Simulation summary

Q: What does r²SCAN give for HfRh6Ge4 (P-6m2)?
A: The plasma frequency is 3.04 eV, the rms Fermi velocity is 3.81 ×10⁵ m/s, the resistivity times mean free path is 22.4 ×10⁻¹⁶ Ω m², the lowest plasma frequency is 2.67 eV, the highest plasma frequency is 3.66 eV and the resistivity times mean free path along best axis is 17.8 ×10⁻¹⁶ Ω m².

Q: What does r²SCAN give for Sb-121 Moessbauer spectrometry of RhSnSbO6 (P4_2nm)?
A: The isomer shift against InSb (Sb) is 7.54 mm/s, the quadrupole coupling (Sb) is 2.20 mm/s, the field gradient Vzz (Sb) is -5.01 ×10²¹ V/m² and the field gradient's asymmetry (Sb) is 0.71.

Task: estimate the HSE06 with spin–orbit coupling result for electron transport in Re2SbO6 (C2/c).
Answer: highest power factor over relaxation time (300 K) 0.21 ×10¹⁰ W/(m K² s), highest power factor over relaxation time (600 K) 0.50 ×10¹⁰ W/(m K² s) and highest power factor over relaxation time (900 K) 0.32 ×10¹⁰ W/(m K² s)

Q: What does r²SCAN give for Ca3Mn2Cu2As4 (P-3m1)?
A: The log moment slope with log volume is 0.27 and the hydrostatic bulk modulus is 63.8 GPa.

Task: estimate the r²SCAN result for Ba2Pd (Pnnm).
Answer: nearest neighbours (Ba–Pd) 3.19 Å

Task: estimate the r²SCAN, with HSE06's ε∞ result for ZnMnSi2O6 (C2/c).
Answer: highest vibration at Γ, with the longitudinal shift 1120 cm⁻¹ and static birefringence 0.422

Q: What does r²SCAN, for the best-conducting or the mean polarisation give for Sr2Nd4Y2Bi4O6Te (I4mm)?
A: The energy of the lowest plasmon for the best-conducting or the mean polarisation is 2.08 eV.

Q: What does HISS give for AlB5Sb5As (Pm) (remark: doubtful)?
A: The mean electron mass is 0.32 electron masses.

Task: estimate the r²SCAN result for M'-type yttrium tantalate.
Answer: lattice constant a 5.116 Å, lattice constant b 5.459 Å and lattice constant c 5.305 Å
Experiment gives YTaO4 (P2/c) a = 5.11, c = 5.292 Å (XRD, on the paper's own axes).

Q: What does HSE give for KCr5Se8 (C2/m)?
A: The theoretical least direct gap is 1.23 eV.

Task: estimate the r²SCAN result for BaMg2Au2Ga2 (R-3m).
Answer: width of hyperbolic range 0.00 eV and mean interband ε2 from 800 to 2500 nm 25

Task: estimate the r²SCAN with spin–orbit coupling result for p-type transport in Cu2CdSiSe2S2 (C2) (remark: The undoped crystal's own electrons and holes change the coefficient by 10 μV/K or more up to 10¹⁸ per cm³ at 900 K, and the second set's often at heavier doping and lower temperature too. Those values hang on the gap, and on giving electrons and holes the same relaxation time. r2SCAN usually makes a gap too narrow. HSE06 gives these bands a gap of 1.85 eV).
Answer: Seebeck coefficient at 900 K (doping 1e+18 per cm³) 718 μV/K, Seebeck coefficient at 900 K (doping 1e+19 per cm³) 595 μV/K, Seebeck coefficient at 900 K (doping 1e+20 per cm³) 399 μV/K and Seebeck coefficient at 900 K (doping 1e+21 per cm³) 211 μV/K

Q: What does r²SCAN+rVV10 give for HfGe4Bi5 (Pca2_1)?
A: The energy of formation is -0.06 eV per atom.

Task: estimate the r²SCAN with spin–orbit coupling result for Ba2ZnBiSb (Cmc2_1) (remark: The undoped crystal's own electrons and holes change the coefficient by 10 μV/K or more up to 10¹⁸ per cm³ at 300 K, up to 10¹⁹ at 600 K and up to 10¹⁹ at 900 K, and the second set's often at heavier doping and lower temperature too. Those values, of which some even have their sign reversed, hang on the gap, and on giving electrons and holes the same relaxation time. r2SCAN usually makes a gap too narrow. HSE06 gives these bands a gap of 0.25 eV).
Answer: undoped conductivity over relaxation time (a, 300 K) 0.046 ×10¹⁸ per Ω m s, undoped conductivity over relaxation time (a, 600 K) 0.48 ×10¹⁸ per Ω m s, undoped conductivity over relaxation time (a, 900 K) 1.6 ×10¹⁸ per Ω m s, undoped conductivity over relaxation time (b, 600 K) 0.44 ×10¹⁸ per Ω m s and undoped conductivity over relaxation time (b, 900 K) 1.1 ×10¹⁸ per Ω m s

Task: estimate the r²SCAN result for 4H-SiC (P63mc) (-1.2% biaxial strain in the (0001) plane).
Answer: volume 10.1 Å³ per atom
In the lab, unstrained SiC (51-layer polytype, R3m) shows a volume of 10.34 Å³/atom (diffraction).

Q: What does BLYP give for MgY2ScN (P4/mmm)?
A: The volume is 22.2 Å³ per atom.

Task: estimate the r²SCAN result for Ca2LaInO (P4/mmm).
Answer: states at the Fermi level 0.14 per eV per atom

Task: estimate the r²SCAN+rVV10 with HSE06 band edges result for the manganese(II) fluoride (100)/barium hydride bromide (001) heterointerface.
Answer: valence offset (film less substrate) -0.900 eV and conduction offset (film less substrate) -0.163 eV

Q: What does r²SCAN+rVV10 give for BiPaSe4 (P2/m)?
A: The hole density of states mass is 1.5 m_e, the effective density of valence states at 300 K is 4.4e+19 per cm³ and the distance to the next valence band is 0.36 eV.

Q: What does r²SCAN give for TbTiVN4 (Pna2_1)?
A: The density is 5.68 g/cm³ and the energy above competing phases is -2 meV/atom.

Task: estimate the r²SCAN result for SrPd2P4 (Fddd).
Answer: electrons per atom (filled shells, Pd 4d) 9.2, band centre from the Fermi level (filled shells, Pd 4d) -3.77 eV, electrons per atom (filled shells, P 3p) 3.6 and band centre from the Fermi level (filled shells, P 3p) -4.66 eV

Task: estimate the r²SCAN result for LiBa2AgH6 (Fm-3m).
Answer: nearest neighbours (Li–H) 2.02 Å, nearest neighbours (Ag–H) 2.05 Å and nearest neighbours (Ba–H) 2.88 Å

Task: estimate the r²SCAN result for Y3Rh9Si2Sb3 (P-62m).
Answer: interband ε2 (0.5 eV) 60, interband ε2 (0.75 eV) 39, interband ε2 (1 eV) 26, interband ε2 (1.25 eV) 23, interband ε2 (1.5 eV) 21 and interband ε2 (2 eV) 19

Task: estimate the r²SCAN result for Ruddlesden-Popper SrGd2Al2O7 (remark: has imaginary modes).
Answer: most imaginary phonon frequency -57 cm-1, highest phonon frequency 800 cm-1 and highest longitudinal phonon frequency at gamma 771 cm-1

Task: estimate the r²SCAN+rVV10 result for CsTbCdTe3 (Cmcm) (at 300 K).
Answer: lattice thermal conductivity 1.0 W/(m K), isotopically pure lattice thermal conductivity 1.0 W/(m K), lattice thermal conductivity in 100 nm grains 0.83 W/(m K), lattice thermal diffusivity 0.94 mm²/s, isochoric heat capacity 1.10 MJ/(m³ K) and heat capacity weighted anharmonic linewidth percent of frequency 2.2

Q: What does HSE06 with spin–orbit coupling give for electrons in Ag6SeSF2 (P1)?
A: The highest power factor over relaxation time (300 K) is 4.1 ×10¹⁰ W/(m K² s), the highest power factor over relaxation time (600 K) is 13 ×10¹⁰ W/(m K² s) and the highest power factor over relaxation time (900 K) is 23 ×10¹⁰ W/(m K² s).

Task: estimate the GGA-PBEsol result for Sc2CuSn (F-43m) (remark: without LO-TO splitting).
Answer: top optical phonon 199 cm⁻¹

Task: estimate the r²SCAN+U result for the (112) surface of LiFeO2 (P41212).
Answer: surface energy 1.29 J/m²

Q: What does r²SCAN give for MoFeNi2 (I4/mmm)?
A: The field gradient Vzz (Mo) is 3.51 ×10²¹ V/m², the field gradient's asymmetry (Mo) is 0.00, the quadrupole coupling size (Mo) is 1.87 MHz, the highest NQR line (Mo) is 0.560 MHz, the field gradient Vzz (Fe) is 3.48 ×10²¹ V/m² and the field gradient's asymmetry (Fe) is 0.00.

Task: estimate the r²SCAN result for K2HfTe3O12 (R-3m).
Answer: electron mass (in the ab plane) 0.45 m_e and electron mass (along c) 0.39 m_e

Task: estimate the HSE06 with spin–orbit coupling result for the InAs0.25P0.75–indium phosphide heterointerface grown on InP(001).
Answer: electron barrier from the first layer into the second 0.115 eV, hole barrier from the first layer into the second 0.176 eV, theoretical first layer's gap 1.09 eV and theoretical second layer's gap 1.38 eV

Q: What does r²SCAN+rVV10 give for BaAgScSe3 (P2_1/m)?
A: The volume is 25.5 Å³ per atom.